Simulation summary

D03 NdMg$_{3}$ / r2SCAN / E$_{hull}$: 0.0 meV/atom / D(E$_{F}$): 0.45 per eV per atom / band-structure Sommerfeld coefficient γ$_{band}$: 4.28 mJ/(mol K²) / theoretical density: 3.56 g/cm3
Ca2NiIr3 [R-3m] / r2SCAN / E$_{hull}$: 4 meV/atom / E$_{coh}$ per atom: 5.51 eV atom⁻¹ / D(E$_{F}$): 0.56 per eV per atom / band-structure Sommerfeld coefficient γ$_{band}$: 7.92 mJ/(mol K²) / theoretical density: 11.62 g/cm3 / formation energy with SOC: -0.480 eV atom⁻¹
Sc-Rh-Sn compound ScRh$_{4}$Sn$_{3}$ [I4/mmm, #139] / r2SCAN / E$_{hull}$: 97 meV/atom / E$_{coh}$ per atom: 5.06 eV atom⁻¹ / D(E$_{F}$): 0.52 per eV per atom / band-structure Sommerfeld coefficient γ$_{band}$: 9.84 mJ/(mol K²) / theoretical density: 10.13 g/cm3 / formation energy with SOC: -0.613 eV atom⁻¹
CdP2 [I4122] / r2SCAN / isochoric heat capacity C$_{V}$ at T = 50 K: 20.1 J/(mol K) / isochoric heat capacity C$_{V}$ at T = 100 K: 37.8 J/(mol K) / isochoric heat capacity C$_{V}$ at T = 200 K: 57.9 J/(mol K) / isochoric heat capacity C$_{V}$ at T = 298 K: 66.0 J/(mol K) / isochoric heat capacity C$_{V}$ at T = 600 K: 72.3 J/(mol K) / isochoric heat capacity C$_{V}$ at T = 1000 K: 73.8 J/(mol K) [measured: CdP2 (P43212): heat capacity 68.19 J/(mol K) (300 K)]
Ba-Co-Ga compound BaCo$_{2}$Ga$_{2}$ [I4/mmm, #139] / PBEsol+DMFT / Sommerfeld constant: 5.460 mJ/(mol K²)
Sr2CoWO6 [P21/c] / r2SCAN+U / S$_{vib}$(50 K): 17 J/(mol K) / S$_{vib}$(100 K): 64 J/(mol K) / S$_{vib}$(200 K): 156 J/(mol K) / S$_{vib}$(298 K): 229 J/(mol K) / S$_{vib}$(600 K): 383 J/(mol K) / S$_{vib}$(1000 K): 505 J/(mol K)
MgGa2GeO6 [C2/c] / r2SCAN / isochoric heat capacity C$_{V}$ at T = 50 K: 25 J/(mol K) / isochoric heat capacity C$_{V}$ at T = 100 K: 72 J/(mol K) / isochoric heat capacity C$_{V}$ at T = 200 K: 143 J/(mol K) / isochoric heat capacity C$_{V}$ at T = 298 K: 183 J/(mol K) / isochoric heat capacity C$_{V}$ at T = 600 K: 228 J/(mol K) / isochoric heat capacity C$_{V}$ at T = 1000 K: 241 J/(mol K)
Fe2Ni [P-3m1] / r2SCAN / E$_{hull}$: 81 meV/atom / E$_{coh}$ per atom: 4.66 eV atom⁻¹ / D(E$_{F}$): 0.98 per eV per atom / band-structure Sommerfeld coefficient γ$_{band}$: 6.93 mJ/(mol K²) / theoretical density: 8.23 g/cm3
La$_{2}$C$_{2}$Bi [C2/c, #15] / r2SCAN / E$_{hull}$: 93 meV/atom / E$_{coh}$ per atom: 5.70 eV atom⁻¹ / D(E$_{F}$): 0.46 per eV per atom / band-structure Sommerfeld coefficient γ$_{band}$: 5.40 mJ/(mol K²) / theoretical density: 6.78 g/cm3 / formation energy with SOC: -0.624 eV atom⁻¹
niobium germanide Nb$_{3}$Ge [Cmcm, #63] / PBEsol+DMFT / Sommerfeld constant: 7.388 mJ/(mol K²) [measured: Nb3Ge (amorphous): Sommerfeld coefficient 4 ×10⁻⁴ k_B/K per atom (low-temperature specific heat)]
ZnIn$_{2}$SiN$_{4}$ [Pc, #7] / PET-MAD, harmonic, at constant volume, on a structure that the potential relaxed and DFT didn't / constant-volume heat capacity C$_{V}$ at 298 K (MLIP, harmonic approximation): 141.6 J/(mol K)
SrRu$_{2}$S$_{4}$O$_{2}$ [C2, #5], (001)-plane biaxial strain: -2% / PBEsol+DMFT / Sommerfeld constant: 9.558 mJ/(mol K²)
Ni3Sn4 with Cu on 3 of 9 Ni sites / r2SCAN / (V$_{compound}$ − V$_{elements}$)/V$_{elements}$: -10.6 % / formation energy: -0.172 eV/atom / formation energy relative to competing phases: 0.0058 eV/atom
NiAsO$_{4}$ [I4$_{1}$md, #109] / PBEsol+DMFT / Sommerfeld constant: 26.478 mJ/(mol K²)
NbMo2O6 [P42/mnm] / PBEsol+DMFT / Sommerfeld constant: 11.241 mJ/(mol K²)
Y-Pt-Ga-Al compound YPtGa$_{2}$Al$_{4}$ [P4/mmm, #123] / r2SCAN / E$_{hull}$: 0.0 meV/atom / E$_{coh}$ per atom: 4.44 eV atom⁻¹ / D(E$_{F}$): 0.18 per eV per atom / band-structure Sommerfeld coefficient γ$_{band}$: 3.44 mJ/(mol K²) / theoretical density: 6.07 g/cm3 / formation energy with SOC: -0.710 eV atom⁻¹
V2CAs [P63/mmc] / r2SCAN / isochoric heat capacity C$_{V}$ at T = 50 K: 7.6 J/(mol K) / isochoric heat capacity C$_{V}$ at T = 100 K: 34.0 J/(mol K) / isochoric heat capacity C$_{V}$ at T = 200 K: 65.6 J/(mol K) / isochoric heat capacity C$_{V}$ at T = 298 K: 80.0 J/(mol K) / isochoric heat capacity C$_{V}$ at T = 600 K: 93.6 J/(mol K) / isochoric heat capacity C$_{V}$ at T = 1000 K: 97.6 J/(mol K)
Ba$_{3}$Sb$_{2}$P [P$\bar{6}$2m, #189] / r2SCAN+rVV10 / isochoric heat capacity C$_{V}$ at T = 50 K: 81.0 J/(mol K) / isochoric heat capacity C$_{V}$ at T = 100 K: 122.4 J/(mol K) / isochoric heat capacity C$_{V}$ at T = 200 K: 141.0 J/(mol K) / isochoric heat capacity C$_{V}$ at T = 298 K: 145.8 J/(mol K) / isochoric heat capacity C$_{V}$ at T = 600 K: 148.8 J/(mol K) / isochoric heat capacity C$_{V}$ at T = 1000 K: 149.4 J/(mol K)
C$_{6}$H$_{6}$CuN$_{2}$O$_{4}$ [C2/c, #15] / r2SCAN+rVV10 / isochoric heat capacity C$_{V}$ at T = 50 K: 44 J/(mol K) / isochoric heat capacity C$_{V}$ at T = 100 K: 104 J/(mol K) / isochoric heat capacity C$_{V}$ at T = 200 K: 167 J/(mol K) / isochoric heat capacity C$_{V}$ at T = 298 K: 211 J/(mol K) / isochoric heat capacity C$_{V}$ at T = 600 K: 315 J/(mol K) / isochoric heat capacity C$_{V}$ at T = 1000 K: 384 J/(mol K)
yttrium iron gallium carbide YFe$_{2}$Ga$_{2}$C [P4/mmm, #123] / PBEsol+DMFT / Sommerfeld constant: 18.552 mJ/(mol K²)
zirconium titanium tantalum nitride Zr$_{4}$TiTaN$_{6}$ [Amm2, #38], +2% (100) biaxial strain, out-of-plane dimension fixed / PBEsol+DMFT / Sommerfeld constant: 9.94 mJ/(mol K²)
calcium magnesium zinc oxide CaMg$_{6}$ZnO$_{8}$ [P4/mmm, #123] / r2SCAN / S$_{vib}$(50 K): 5 J/(mol K) / S$_{vib}$(100 K): 38 J/(mol K) / S$_{vib}$(200 K): 155 J/(mol K) / S$_{vib}$(298 K): 266 J/(mol K) / S$_{vib}$(600 K): 507 J/(mol K) / S$_{vib}$(1000 K): 702 J/(mol K)
Ta2VGe6 [C222] / PBEsol+DMFT / Sommerfeld constant: 13.869 mJ/(mol K²)
Ba3Sn2S7 [P21/c] / r2SCAN+rVV10 / isochoric heat capacity C$_{V}$ at T = 50 K: 112 J/(mol K) / isochoric heat capacity C$_{V}$ at T = 100 K: 193 J/(mol K) / isochoric heat capacity C$_{V}$ at T = 200 K: 258 J/(mol K) / isochoric heat capacity C$_{V}$ at T = 298 K: 278 J/(mol K) / isochoric heat capacity C$_{V}$ at T = 600 K: 294 J/(mol K) / isochoric heat capacity C$_{V}$ at T = 1000 K: 298 J/(mol K)
ordered Ta$_{0.5}$Nb$_{0.5}$As [Pc, #7] / r2SCAN / coefficient of linear expansion at room temperature averaged over the three principal axes: 6.182 ppm/°C / heat-capacity-weighted average of the mode Grüneisen parameters at room temperature: 1.516 / heat capacity at constant pressure (300 K): 46.48 J/(mol K) / entropy at 298.15 K: 57.88 J/(mol K)
Ca-Cu-Ag-Al compound CaCu$_{2}$AgAl$_{2}$ [Cmmm, #65] / r2SCAN / E$_{hull}$: 47 meV/atom / E$_{coh}$ per atom: 3.61 eV atom⁻¹ / D(E$_{F}$): 0.25 per eV per atom / band-structure Sommerfeld coefficient γ$_{band}$: 3.54 mJ/(mol K²) / theoretical density: 5.29 g/cm3
La-Pt-Zn compound La$_{3}$Pt$_{3}$Zn [Cmcm, #63] / r2SCAN / E$_{hull}$: 61 meV/atom / E$_{coh}$ per atom: 5.41 eV atom⁻¹ / D(E$_{F}$): 0.70 per eV per atom / band-structure Sommerfeld coefficient γ$_{band}$: 11.55 mJ/(mol K²) / theoretical density: 10.65 g/cm3 / formation energy with SOC: -1.060 eV atom⁻¹
La-Ni-Zn compound La$_{2}$Ni$_{9}$Zn [Cmmm, #65] / r2SCAN / E$_{hull}$: 6 meV/atom / E$_{coh}$ per atom: 4.53 eV atom⁻¹ / D(E$_{F}$): 0.71 per eV per atom / band-structure Sommerfeld coefficient γ$_{band}$: 20.2 mJ/(mol K²) / theoretical density: 8.47 g/cm3
Rh-Cu compound Rh$_{3}$Cu$_{4}$ [I4/mmm, #139] / PBEsol+DMFT / Sommerfeld constant: 19.257 mJ/(mol K²)
MnO(OH) [Pnma] / r2SCAN+U / isochoric heat capacity C$_{V}$ at T = 50 K: 5.2 J/(mol K) / isochoric heat capacity C$_{V}$ at T = 100 K: 19.2 J/(mol K) / isochoric heat capacity C$_{V}$ at T = 200 K: 44.4 J/(mol K) / isochoric heat capacity C$_{V}$ at T = 298 K: 59.6 J/(mol K) / isochoric heat capacity C$_{V}$ at T = 600 K: 79.6 J/(mol K) / isochoric heat capacity C$_{V}$ at T = 1000 K: 88.8 J/(mol K) [measured: Mn2O3(H2O) (phase not stated): heat capacity 31 cal/(mol K) (290 to 325 K, mean Cp over the range)]
barium palladium tin boride Ba$_{2}$Pd$_{6}$SnB [R$\bar{3}$m, #166] / r2SCAN / E$_{hull}$: 38 meV/atom / E$_{coh}$ per atom: 4.39 eV atom⁻¹ / D(E$_{F}$): 0.56 per eV per atom / band-structure Sommerfeld coefficient γ$_{band}$: 13.2 mJ/(mol K²) / theoretical density: 8.42 g/cm3 / formation energy with SOC: -0.576 eV atom⁻¹
TiGaAl [I41/amd] / r2SCAN / E$_{hull}$: 0.0 meV/atom / E$_{coh}$ per atom: 4.19 eV atom⁻¹ / D(E$_{F}$): 0.33 per eV per atom / band-structure Sommerfeld coefficient γ$_{band}$: 2.34 mJ/(mol K²) / theoretical density: 5.14 g/cm3